{"compound": "SrYbPbH2", "space_group": "I4mm", "method": "r2SCAN", "mean atomic volume [Å^3/atom]": 21}
{"compound": "HfFe8Al4", "space_group": "I4/mmm", "method": "r2SCAN", "ΔHf [eV atom⁻¹]": -0.2}
{"compound": "InTe", "space_group": "P63/mmc", "system": "freestanding sheet, number of layers: 3", "method": "PBE+D3(BJ)", "surface electron affinity [eV]": 4.2}
{"compound": "Nb", "space_group": "Im-3m", "system": "at 4 GPa", "method": "PBEsol", "bulk elastic modulus [GPa]": 196, "measured": "Nb (bcc, Im-3m) at ambient pressure: bulk modulus = 169 GPa"}
{"compound": "CsSnH2F3", "space_group": "C2/m", "method": "r2SCAN+rVV10", "net spin moment [Bohr magnetons per atom]": 0.0}
{"compound": "B2As4O9", "space_group": "R3", "method": "HSE06", "calculated smallest valence-to-conduction band separation at the same k-point [eV]": 5.29}
{"compound": "MgPdSn", "space_group": "Pnma", "method": "PBE", "ρ_calc [g/cm^3]": 6.86, "ΔE vs. competing phases [meV per atom]": -32, "E_coh per atom [eV atom⁻¹]": 3.32, "density of states at the Fermi level [per eV per atom]": 0.25}
{"compound": "Li2MnCl4", "space_group": "Cmmm", "method": "PBE", "largest on-site spin moment [μB]": 4.768}
{"compound": "ScZrZn2", "space_group": "Fm-3m", "method": "PBE", "bulk elastic modulus [GPa]": 90}
{"compound": "BaAgHTe", "space_group": "P3m1", "method": "HSE06", "net spin moment [Bohr magnetons per atom]": 0.0}
{"compound": "BaLuCuS3", "space_group": "Cmcm", "method": "PBE", "mean atomic volume [Å^3/atom]": 23}
{"compound": "c-BAs", "system": "at a pressure of 12 GPa", "method": "GFN1-xTB (tight binding)", "hole eff. mass (directional harmonic avg.) [m_e]": 0.202}
{"compound": "W8B2C7", "space_group": "R-3m", "method": "r2SCAN", "shear modulus [GPa]": 287, "modulus of elasticity in tension [GPa]": 691}
{"compound": "SnSiO4", "space_group": "Cmmm", "method": "PBEsol", "mean atomic volume [Å^3/atom]": 10}
{"compound": "Ac3SnS3", "space_group": "C2", "method": "HSE06", "calculated smallest valence-to-conduction band separation at the same k-point [eV]": 0.71}
{"compound": "YSb", "space_group": "R-3m", "method": "r2SCAN+rVV10", "calculated band gap [eV]": 0.0}
{"compound": "Sr2LuTaO6", "space_group": "I4/m", "method": "r2SCANh", "calculated smallest valence-to-conduction band separation at the same k-point [eV]": 5.19, "ρ_calc [g/cm^3]": 7.58, "ΔE vs. competing phases [meV per atom]": 10}
{"compound": "ScAlN2", "space_group": "C2/m", "method": "PBEsol", "mean bond length at the Al site for 4-fold coordination [Å]": 1.985, "mean bond length at the Sc site for 4-fold coordination [Å]": 2.113}
{"compound": "Y4Ir", "space_group": "P4/nbm", "method": "PBE", "ΔHf [eV atom⁻¹]": -0.3}
{"compound": "A15 V3Si", "space_group": "Pm-3n", "method": "BLYP", "density of states N(E) averaged over approximately EF ± 0.2 eV [states/eV per atom]": 1.665}
{"compound": "NaAlH4", "space_group": "P-1", "method": "PBE", "ρ_calc [g/cm^3]": 0.87, "E_coh per atom [eV atom⁻¹]": 2.38, "measured": "NaAlH4 (phase not stated): density = 1.28 g/cm³ (experimental density, tetragonal)"}
{"compound": "Cr2(HF2)F5", "space_group": "Aem2", "method": "r2SCAN+U", "ρ_calc [g/cm^3]": 3.36, "ΔE vs. competing phases [meV per atom]": 21}
{"compound": "LiF", "space_group": "P63mc", "method": "HSE06", "calculated band gap [eV]": 10.1, "measured": "LiF (rock salt, Fm-3m): band gap = 13.7 eV (mostly low-temperature values)"}
{"compound": "BaLa2Rh3Si3", "space_group": "Pmmn", "system": "(001) surface plane", "method": "r2SCAN+rVV10", "WF [eV]": 2.5}
{"compound": "B2 ScCu", "space_group": "Pm-3m", "method": "PBEsol", "density of states N(E) averaged over approximately EF ± 0.2 eV [states/eV per atom]": 0.686, "Fermi-surface average of vF [10⁵ m/s]": 4.768}
{"compound": "LiAsF6", "space_group": "R-3", "method": "HSE06", "calculated band gap [eV]": 8.4}
{"compound": "TiTaVC3", "space_group": "I4mm", "method": "PET-OMat-S (machine-learned potential)", "Voigt–Reuss–Hill shear modulus [GPa]": 184.8, "Young's modulus (Voigt–Reuss–Hill average) [GPa]": 453.2, "c11 [GPa]": 517.6, "c12 [GPa]": 190.3, "c13 [GPa]": 123.6, "c33 [GPa]": 574.4}
{"compound": "delta′-NbN", "space_group": "P63/mmc", "system": "at 4 GPa", "method": "r2SCAN", "electron-phonon resistivity at 300 K [μΩ-cm]": 17, "measured": "NbN (fcc, Fm-3m) at ambient pressure: resistivity = 78 μΩ cm"}
{"compound": "2H-SiC", "space_group": "P63mc", "system": "at 3 GPa", "method": "PBEsol", "cell parameter a [Å]": 3.068, "unit-cell parameter c [Å]": 5.035, "ρ_calc [g/cm^3]": 3.245, "mean nearest-neighbor separation [Å]": 1.879, "minimum distance from Si to its nearest neighbors [Å]": 1.879, "longest Si bond length in the first coordination shell [Å]": 1.892, "measured": "SiC (2H wurtzite, P63mc) at ambient pressure: density = 3.2 g/cm³ (single crystal, X-ray density, X-ray diffraction); SiC (2H, P63mc) at ambient pressure: a = 3.076, c = 5.048 Å"}
{"compound": "Cd2P2Se6", "space_group": "P-31c", "method": "HSE06", "calculated band gap [eV]": 2.1, "measured": "Cd2P2Se6 (rhombohedral, R-3): band gap = 2.28 eV"}
{"compound": "HoBi2O4I", "space_group": "P4/mmm", "method": "r2SCAN, at 0 K, by one route", "Ps [μC/cm²]": 0.0}
{"compound": "WMoB", "space_group": "P3m1", "method": "r2SCAN", "Debye temperature from elastic wave velocities [K]": 518.0}